crystal, symmetry, system, measured, method, remark, result
C11H11FO2, P21, -, -, HSE06, -, theoretical bandgap energy 4.64 eV
Ga2AgCa2, #12, -, -, r2SCAN, -, electric field gradient V_zz at Ag 6.52 ×10²¹ V/m²; η_Q(Ag) 0.64
Zn5Be3S7Se, #156, -, -, PBEsol, without LO-TO splitting, highest optical phonon frequency at Γ 623 1/cm
Na2LiCoH6, P-3m1, -, -, PBEsol, -, V/N 10.3 Å3/atom
PdCrP, #189, -, -, r2SCAN, -, d_NN(Pd–P) 2.38 Å; d_NN(Cr–P) 2.53 Å
C6H9N3O2, #19, -, -, r²SCAN+rVV10, -, E_above_hull 140 meV/atom; cohesion energy 4.70 eV atom⁻¹; ρ 1.54 g/cm³
barium hexafluorostannate, #166, -2% [11-20] uniaxial strain, -, PBEsol+D3, -, ΔE vs. the undeformed cell 1.334 meV/atom; applied uniaxial stress (σ > 0 for tension) -1.311 GPa
fcc palladium, -, niobium dissolved at low concentration, -, r2SCAN, it replaces Pd, impurity solution energy relative to its pure element -2.56 eV; solution enthalpy at the solid solubility limit 0.13 eV; solute misfit volume 0.6 Å³ per solute atom; solute magnetic moment -0.1 Bohr magnetons
TeO2, C2/c, "Se substituting for Te, 1 in 8", -, rVV10, -, substitution energy E_sub 1.26 eV
strontium zincate, #166, -, -, r²SCAN shifted to the HSE06 gap, -, refractive index perpendicular to the c axis at 589 nm 1.74; refractive index n_c at 589 nm 1.92
WZr3N6, #36, -, -, r2SCAN, -, theoretical bandgap energy 1.98 eV
Al5GaZn6, #65, -, -, r2SCAN, -, V/N 15.4 Å3/atom
vacancy-ordered double perovskite rubidium hexachlorotellurate(IV), -, -, volume 29.77 Å³/atom (diffraction), r²SCAN+rVV10, -, V/N 29.0 Å3/atom
PbSn3Co2, #42, constrained to the Rh2Sn3Pb lattice, -, optB86b-vdW, -, DOS near E_F (about ±0.2 eV) 0.683 states/eV per atom
Cd2Zn3Te5, R3m, -, -, TASK, -, average electron effective mass 0.14 m0
SrBiIn2O6, R3, -, -, r2SCAN, -, bulk modulus B 127 GPa